Computed values

According to r2SCAN+rVV10, C10H16N6O4S (space group P-1) has a volume of 8.8 Å³/atom.
At the r2SCAN level, Ta3NiGe2Si2 (space group Pmm2) shows a volume of 15.5 Å³/atom.
At the SevenNet-0 (machine-learned potential) level, Sc6Pd3Li2Ag (space group Immm) shows a volume of 19.0 Å³/atom.
According to r2SCAN+rVV10, SnBi8Se (space group I4) has a volume of 33.6 Å³/atom.
At the PET-OMat-S (machine-learned potential) level, Pt2CuZn (space group Cmmm) shows a volume of 14.2 Å³/atom.
According to r2SCAN, TaAu8 (space group I4/mmm) has a volume of 17.8 Å³/atom.
At the r2SCAN level, Tl2Au4S3 (space group Pmmn) shows a volume of 24.6 Å³/atom. Measurements on it find a volume of 23.30 Å³/atom (diffraction).
At the vdW-DF2 level, Ge13C (space group I-4m2) shows a volume of 24.4 Å³/atom.
According to MACE-MPA-0 (machine-learned potential), indium antimonide (space group P-6m2) has a volume of 27.6 Å³/atom. As measured, InSb (F-43m) has a volume of 33.98 Å³/atom (diffraction).
According to r2SCAN, Nb2Cu (space group I4/mmm) has a volume of 16.1 Å³/atom.
At the r2SCAN level, SrMgIn2Al (space group I-4m2) shows a volume of 26.3 Å³/atom.
At the rev-vdW-DF2 level, ZrSnSe3 (space group P2_1/m) shows a volume of 27.5 Å³/atom.